DFT (r2SCAN) gives MgZn2As2 (P-3m1) a density of 5.33 g/cc, a decomposition energy ΔEd (compound minus competing phases) of -21 meV/atom and a cohesive energy Ec of 2.51 eV atom⁻¹.
DFT (r2SCAN) gives PmAu5Zn (I-4m2) a density of 14.86 g/cc, a decomposition energy ΔEd (compound minus competing phases) of -9 meV/atom and a D(EF) of 0.37 per eV per atom.
DFT (r2SCAN) predicts that CuAuF6 (R-3) has a net spin moment of 0.0 μB/atom.
Experiment gives TeO3 (R-3c) a volume of 11.35 Å³/atom (diffraction). DFT (PBEsol) gives tellurium trioxide (R-3c) an average volume per atom of 12 A^3/atom.
DFT (r2SCAN) predicts that Sm3Hg5 (P-62m) has an average volume per atom of 26 A^3/atom.
HSEsol gives Sc2IBr2 (C2/m) an average volume per atom of 31 A^3/atom.
GFN1-xTB (tight binding) gives AlB4N3P2 (Cm) a hole eff. mass (directional harmonic avg.) of 1.160 m_e.
hybrid DFT (HSE06) predicts that InAlS3 (Cmc2_1) has a calculated direct gap Eg^dir of 3.11 eV.
DFT (r2SCAN) gives RbPrO2 (R-3m) a density of 5.56 g/cc and a decomposition energy ΔEd (compound minus competing phases) of -106 meV/atom.
a learned potential, on slabs that it relaxed and DFT didn't gives ReTeS (F-43m) a Wulff-averaged surface energy from slabs optimized by a machine learning interatomic potential without DFT relaxation of 0.93 J m-2, a relative area of the predominant {hkl} family on the equilibrium crystal shape (ECS), from MLIP-optimized slabs without DFT reoptimization of 60 %, a flatness of the Wulff polyhedron based on surface slabs relaxed only with a machine-learned force field of 1, an elongation of the Wulff construction from slabs optimized with a machine learning interatomic potential but not with DFT of 1 and a Wulff particle sphericity Ψ (surface slabs relaxed by a machine-learning force field, not DFT) of 0.91.
DFT (r2SCAN) predicts that beta-lead dioxide (P4_2/mnm) has a net spin moment of 0.0 μB/atom.
In the lab, PbSb2O6 (P-31m) shows an optical gap of 3.54 eV (taking the edge as indirect, at an unstated temperature, by diffuse reflectance, on a powder). DFT (PBEsol) predicts that rosiaite-type lead metaantimonate has a calculated E_gap of 1.9 eV.
DFT (PBEsol) gives HfTiC2 (I4_1/amd) a formation enthalpy of -0.9 eV atom⁻¹.
PBE+SOC predicts that CaZn2Sb2 (P-3m1) has a DOS within ~0.2 eV of EF of 0.044 states/eV per atom.
MACE-MPA-0 (machine-learned potential) gives MgZn5O6 (Cm) a frequency of the lowest Γ-point optical mode (negative values denote imaginary frequencies) of 92.40 cm⁻¹.
In experiments on BaIF (P4/nmm), the density is 5.45 g/cm³ (Eu-doped). DFT (r2SCAN) gives matlockite-type barium fluoroiodide a density of 5.34 g/cc, a decomposition energy ΔEd (compound minus competing phases) of -65 meV/atom and a cohesive energy Ec of 4.59 eV atom⁻¹.
DFT (r2SCAN) gives Ca4Ru7Sb6 (Im-3m) a density of 8.03 g/cc, a decomposition energy ΔEd (compound minus competing phases) of 148 meV/atom, a cohesive energy Ec of 4.41 eV atom⁻¹ and a D(EF) of 0.72 per eV per atom.
a learned potential, quasi-harmonic to first order, on a structure that the potential relaxed and DFT didn't predicts that BaCu4S3 (Cmcm) has an average linear thermal expansion coefficient at room temperature (machine-learning potential) of 17.1 ppm/K, an average Grüneisen parameter at room temperature from a machine-learning potential of 1.43, a thermal pressure coefficient at room temperature from a machine-learning potential of 3.10 MPa/K, an αa(300 K) from a machine-learned interatomic potential of 14.9 ppm/K, a b-axis CTE at room temperature (ML potential) of 9.1 ppm/K and a linear thermal expansion coefficient αc at room temperature calculated with a machine learning interatomic potential of 27.2 ppm/K.
DFT (r2SCAN) gives a NaHf4P5(0001) slab (P6_3/mmc) a work function of 1.8 eV.
PW91 predicts that titanium dichloride (Fm-3m) has a maximum spin magnetic moment on a single atom of 1.462 μ_B.
DFT (PBEsol) gives HfNiGe (F-43m) (remark: without LO-TO splitting) a highest phonon wavenumber at q = 0 (without LO–TO splitting) of 250 cm⁻¹.
revPBE gives AlBNAs (R3m) ((0001) plane strained biaxially by -2%) an energy relative to the unstrained structure of 12.53 meV/atom and an average in-plane stress (tensile positive) of -8.067 GPa.
hybrid DFT (HSE06) gives LiCoAsO4 (I-42d) an average volume per atom of 10 A^3/atom.
DFT (PBE) gives Cs5GdS4 (C2/c) a max. atomic moment of 6.90 μ_B, a saturation magnetization of 0.18 T and a FM stabilisation energy against the most favourable competing order of 0.0 meV per magnetic atom.
DFT (PBE) gives MgIn3 (R-3m) an average volume per atom of 26 A^3/atom.
spin-polarised G0W0@HSE06 predicts that NiBr2Cl2 (P-3m1) (start: HSE06) has an E(lowest unoccupied d) − E_CBM (G₀W₀/HSE06) of 0.00 eV.
DFT (r2SCAN) gives Al2Sn (Fm-3m) (on the lattice of Mg2Sn) a Fermi-surface average of vF of 8.012 10⁵ m/s.
DFT (PBEsol) predicts that RuAg (R-3m) has a frequency of the lowest Γ-point optical mode (negative values denote imaginary frequencies) of 109.3 cm⁻¹.
hybrid DFT (HSE06) predicts that Tl2Ba3O5Br2 (I4/mmm) has a calculated E_gap of 0.1 eV.
r2SCAN+U predicts that Li2VTeO6 (P1) has an average volume per atom of 11 A^3/atom.
DFT (PBEsol) predicts that YScInN3 (I4mm) has an average volume per atom of 13 A^3/atom.
r2SCAN, static, by perturbation theory predicts that NaOsAlH6 (P312) has a static powder d_eff of 4.19 pm/V and a maximum static SHG coefficient for parallel polarizations of 6.08 pm/V.